DFT results

Q: What does r2SCAN meta-GGA give for zinc metasilicate ilmenite (remark: without LO-TO splitting)?
A: The highest zone-center phonon is 794 cm-1.

Q: What does PET-OMat-S (machine-learned potential) give for AgPt2Ti (space group P-6m2) (remark: without LO-TO splitting)?
A: The highest zone-center phonon is 284 cm-1.

Q: What does MACE-MPA-0 (machine-learned potential) give for a sheet of InSbSeTe2 (remark: without LO-TO splitting)?
A: The highest zone-center phonon is 193 cm-1.

Q: What does DFT (PBEsol) give for ordered Hg0.5Mg0.5S (space group P3m1) (remark: without LO-TO splitting)?
A: The highest zone-center phonon is 328 cm-1.

Task: estimate the DFT (PBEsol) result for niobium monophosphide (NbP) (space group I41md) (at 3 GPa) (remark: without LO-TO splitting).
Answer: highest zone-center phonon 398 cm-1
Measurements on NbP (I41md) at ambient pressure find a highest zone-centre phonon of 391 cm⁻¹ (single crystal, Raman at room temperature).

Task: estimate the DFT (PBEsol) result for half-Heusler PtSbSc (remark: without LO-TO splitting).
Answer: highest zone-center phonon 229 cm-1

Task: estimate the DFT-LDA result for AlCuNi (space group Imm2) (remark: without LO-TO splitting).
Answer: highest zone-center phonon 320 cm-1

Task: estimate the DFT (PBEsol) result for W7Ta (space group Pm-3) (remark: without LO-TO splitting).
Answer: highest zone-center phonon 243 cm-1

Task: estimate the r2SCAN meta-GGA result for MoN2Nb (space group Imm2) (remark: without LO-TO splitting).
Answer: highest zone-center phonon 578 cm-1

Task: estimate the PET-OMAD-S (machine-learned potential) result for AuLuSn (space group F-43m) (remark: without LO-TO splitting).
Answer: highest zone-center phonon 139 cm-1

Q: What does r2SCAN+rVV10 give for AuS2Sc (space group R-3m) (remark: without LO-TO splitting)?
A: The highest zone-center phonon is 422 cm-1.

Q: What does DFT (PBEsol) give for niobium diphosphide (NbP2) (space group C2/m) (remark: without LO-TO splitting)?
A: The highest zone-center phonon is 436 cm-1.

Task: estimate the PET-OMAD-S (machine-learned potential) result for rock-salt TaC (space group Fm-3m) (-0.8% biaxial strain in the (001) plane) (remark: without LO-TO splitting).
Answer: highest zone-center phonon 590 cm-1

Task: estimate the r2SCAN+rVV10 result for K2Li2Be3F10 (space group Fdd2) (remark: without LO-TO splitting).
Answer: highest zone-center phonon 988 cm-1

Task: estimate the DFT (PBEsol) result for silver aluminium telluride (AgAlTe2) (space group I-42d) (remark: without LO-TO splitting).
Answer: highest zone-center phonon 312 cm-1

Q: What does r2SCAN+rVV10 give for SbS2 (space group C2/m) (remark: without LO-TO splitting)?
A: The highest zone-center phonon is 475 cm-1.

Task: estimate the DFT (PBEsol) result for Cu2La (space group P6/mmm) (at 10 GPa) (remark: without LO-TO splitting).
Answer: highest zone-center phonon 219 cm-1

Task: estimate the r2SCAN+rVV10 result for Cs2AgAuCl6 (space group I4/mmm) (remark: without LO-TO splitting).
Answer: highest zone-center phonon 325 cm-1

Q: What does PET-OMat-S (machine-learned potential) give for MoSiTi (space group I41md) (remark: without LO-TO splitting)?
A: The highest zone-center phonon is 394 cm-1.

Q: What does DFT (PBEsol) give for beta-cobalt monoaluminide (remark: without LO-TO splitting)?
A: The highest zone-center phonon is 341 cm-1.

Q: What does DFT (PBEsol) give for Al2Ga2GeO8 (space group C2/m) (remark: without LO-TO splitting)?
A: The highest zone-center phonon is 813 cm-1.

Task: estimate the PET-OMAD-S (machine-learned potential) result for CuAu-ordered Al0.5Ga0.5As (remark: without LO-TO splitting).
Answer: highest zone-center phonon 358 cm-1

Q: What does DFT (PBEsol) give for Y2Sc5InN8 (space group P4/mmm) (remark: without LO-TO splitting)?
A: The highest zone-center phonon is 626 cm-1.

Q: What does PET-OMAD-S (machine-learned potential) give for BGaP3Sb (space group P3m1) (remark: without LO-TO splitting)?
A: The highest zone-center phonon is 632 cm-1.

Q: What does DFT (PBEsol) give for macedonite (lead titanium oxide) (at 20 GPa) (remark: doubtful; without LO-TO splitting)?
A: The highest zone-center phonon is 618 cm-1.
When PbTiO3 (tetragonal, P4mm) at ambient pressure is measured, the highest zone-centre phonon is 794 cm⁻¹ (single crystal, A1(LO3) mode, Raman).

Task: estimate the r2SCAN meta-GGA result for Bi3F6O3Sc (space group R-3) (remark: without LO-TO splitting).
Answer: highest zone-center phonon 581 cm-1

Task: estimate the DFT (PBEsol) result for rock-salt caesium fluoride (space group Fm-3m) (-3% biaxial strain parallel to (001)) (remark: without LO-TO splitting).
Answer: highest zone-center phonon 156 cm-1
In the lab, CsF (Fm-3m) shows a highest zone-centre phonon of 127 cm⁻¹ (film, far-infrared transmission).

Q: What does DFT (PBEsol) give for wurtzite zinc telluride (-2.4% biaxial strain parallel to (0001)) (remark: without LO-TO splitting)?
A: The highest zone-center phonon is 194 cm-1.
In the lab, unstrained ZnTe (F-43m) shows a highest zone-centre phonon of 176.8 cm⁻¹ (inelastic neutron scattering at room temperature).

Task: estimate the DFT (PBEsol) result for NbWMoNi (space group F-43m) (remark: without LO-TO splitting).
Answer: highest zone-center phonon 228 cm-1

Task: estimate the DFT (PBE) result for rock-salt lithium hydride (remark: without LO-TO splitting).
Answer: highest zone-center phonon 586 cm-1
When it is measured, the highest zone-centre phonon is 590.4 cm⁻¹ (zone-centre TO phonon).

Q: What does PET-MAD-S 1.6 (machine-learned potential) give for CNNb2Zr2 (space group P4mm) (remark: without LO-TO splitting)?
A: The highest zone-center phonon is 538 cm-1.

Task: estimate the r2SCAN+rVV10 result for lutetium orthoaluminate perovskite (remark: without LO-TO splitting).
Answer: highest zone-center phonon 735 cm-1